Calculations on Sc2LuF9 in R-3, no. 148 with HSE06+BSE (remark: doubtful) yield a binding energy of the lowest zero-momentum exciton of 2.001 eV, an energy of the first bright exciton of 6.435 eV and a refractive index at 589 nm including excitonic effects of 1.610. Measurements on unstrained GaN (P63mc) find a volume of 11.52 Å³/atom (diffraction). With Tersoff (force field), we obtain for gallium nitride in R3m, no. 160 (under biaxial strain of +0.8% in the (0001) plane) an average volume per atom of 11.5 Å³ per atom. With r2SCAN+rVV10, we obtain for Sn3Te4 in R-3m, no. 166 a theoretical Eg of 0.00 eV. With DFT (r2SCAN), we obtain for Li8SF6 in R-3, no. 148 (remark: doubtful) a reciprocal of the direction-averaged inverse hole effective mass of 6.378 mₑ.